{"compound": "fcc Re", "method": "r2SCAN", "density of states within about 0.2 eV of the Fermi level [states/eV per atom]": 0.789, "mean Fermi velocity [10⁵ m/s]": 7.756}
{"compound": "AgV2F7", "space_group": "C2/c", "method": "r2SCAN", "largest spin moment on one atom [μB]": 1.880}
{"compound": "CsCl-type MgSc", "method": "PBE", "remark": "doubtful", "mean Fermi velocity [10⁵ m/s]": 3.159}
{"compound": "CsNaSn2Se5", "space_group": "P-1", "method": "r²SCAN+rVV10", "net moment [μB/atom]": 0.0}
{"compound": "KCu3Te2", "space_group": "C2/m", "method": "PBE", "energy of formation [eV/atom]": -0.3}
{"compound": "KThAu2Ge2", "space_group": "P-3m1", "method": "PBEsol", "volume [Å³/atom]": 25}
{"compound": "Sr4Mn2Cr2O11", "space_group": "I4mm", "method": "r2SCAN", "volume [Å³/atom]": 12}
{"compound": "VIr3", "space_group": "P63/mmc", "method": "PBE", "net moment [μB/atom]": 0.0}
{"compound": "CsIBr2", "space_group": "Pnma", "system": "temperature: 300", "method": "r²SCAN+rVV10", "lattice thermal conductivity in its best direction at 300 K by the Boltzmann equation in r2SCAN [W/(m K)]": 0.32, "lattice thermal conductivity in its worst direction at 300 K by the Boltzmann equation in r2SCAN [W/(m K)]": 0.26, "ratio of the best direction's lattice thermal conductivity to the worst's at 300 K by the Boltzmann equation in r2SCAN": 1.21, "mean lattice thermal conductivity with one isotope of each element at 300 K by the Boltzmann equation in r2SCAN [W/(m K)]": 0.28, "mean width of the phonons, as a share of their frequency, in r2SCAN with dispersion forces at 300 K [%]": 6.7, "share of the lattice thermal conductivity that is tunnelling between modes in r2SCAN with dispersion forces at 300 K [%]": 32}
{"compound": "CsHfIO6", "space_group": "P2/c", "method": "HSE06", "theoretical band gap [eV]": 2.8}
{"compound": "Ag2Mn3Te4", "space_group": "I-42m", "method": "r²SCAN+rVV10", "energy of formation [eV/atom]": -0.4}
{"compound": "ErIr3B", "space_group": "Pm-3m", "method": "PBE", "shear modulus [GPa]": 111.3, "Young's modulus [GPa]": 287}
{"compound": "SiSSe", "space_group": "P3m1", "system": "Sb substituting for Si, 1 in 9", "method": "HSEsol", "remark": "doubtful", "net spin moment of the cell [μB]": 0.000, "largest spin moment on one atom [μB]": 0.000}
{"compound": "beta-Zr2N2S", "experimental value": "Zr2N2S (P63/mmc): optical gap = 2.9 eV (film, nanostructure, 99 nm, ellipsometry)", "method": "HSE06", "theoretical band gap [eV]": 1.4}
{"compound": "ScSI", "space_group": "Pmmn", "method": "r²SCAN+D4 with independent particles and HSE06's gap", "spread of the onset of absorption between polarisations [eV]": 0.48}
{"compound": "ScCrF5", "space_group": "C2/c", "method": "r²SCAN+U", "theoretical least direct gap [eV]": 2.79}
{"compound": "NaReO4", "space_group": "Cmcm", "experimental value": "NaReO4 (I41/a): density = 5.24 g/cm³", "method": "r²SCAN+rVV10", "density [g/cm³]": 4.86, "energy above competing phases [meV/atom]": 30, "cohesive energy [eV/atom]": 5.39}
{"compound": "SrAl2", "space_group": "Imma", "method": "r2SCAN", "volume [Å³/atom]": 25}
{"compound": "WSTe", "space_group": "Pm", "system": "ultrathin sheet, 1 layer", "method": "optB88-vdW", "cleavage energy [J/m2]": 0.3}
{"compound": "Ca2Pd2Cd", "space_group": "Immm", "method": "PBEsol", "phonon-limited resistivity at 300 K along the best direction [μΩ cm]": 5.57, "ratio of the highest to the lowest resistivity by direction": 1.73, "phonon-limited resistivity at 77 K by Ziman's formula [μΩ cm]": 1.47, "rise of the phonon-limited resistivity with temperature at 300 K [% per K]": 0.35, "Drude lifetime of the electrons at 300 K [fs]": 24.4, "plasma energy in PBEsol [eV]": 5.11}
{"compound": "Zr3MoN4", "space_group": "P-6m2", "method": "PBEsol", "theoretical band gap [eV]": 0.0}
{"compound": "LiBe3AlO5", "space_group": "R3m", "method": "r2SCAN", "density [g/cm³]": 3.20, "energy above competing phases [meV/atom]": 19, "cohesive energy [eV/atom]": 6.03}
{"compound": "MnFeInO4", "space_group": "R3m", "method": "r²SCAN+U", "density [g/cm³]": 5.60, "energy above competing phases [meV/atom]": 30}
{"compound": "brannerite (UTi2O6)", "experimental value": "density = 6.36 g/cm³ (brannerite, single crystal, X-ray density)", "method": "PBE", "density [g/cm³]": 6.29, "energy above competing phases [meV/atom]": 12, "cohesive energy [eV/atom]": 7.06, "states at Fermi level [per eV per atom]": 0.83}
{"compound": "LiSbSe2", "space_group": "R-3m", "method": "r2SCAN", "electronic permittivity": 12.38, "lowest optical vibration at Γ [cm⁻¹]": -28, "highest vibration at Γ, with the longitudinal shift [cm⁻¹]": 301}
{"compound": "CsAu3Te2", "space_group": "P-3m1", "method": "PBEsol", "lowest optical phonon at the zone centre (negative if imaginary) [cm⁻¹]": 10.62, "mean electronic relative permittivity": 7.526, "long-wavelength refractive index (mean over directions)": 2.743}
{"compound": "Nd3Gd(BO3)4", "space_group": "Pm", "method": "r2SCAN", "energy of formation [eV/atom]": -3.3}
{"compound": "MgGa3Ge", "space_group": "P4/nmm", "system": "compare: mixture", "method": "PBE", "volume in PBE [Å³ per atom]": 19.74, "formation energy in PBE [eV per atom]": -0.014}
{"compound": "antiperovskite Ca3NBi", "space_group": "Pm-3m", "method": "HSE03", "theoretical smallest direct gap [eV]": 0.848}
{"compound": "Li2BeSiO4", "space_group": "I-4", "experimental value": "Li2BeSiO4 (liberite, Pc): density = 2.69 g/cm³ (from X-ray cell)", "method": "PBEsol", "density [g/cm³]": 2.71}
{"compound": "Ba2AlAsO6", "space_group": "Fm-3m", "method": "r2SCAN", "volume [Å³/atom]": 12}
{"compound": "β1-NiZn", "method": "MS2", "density of states within about 0.2 eV of the Fermi level [states/eV per atom]": 0.312, "mean Fermi velocity [10⁵ m/s]": 6.989}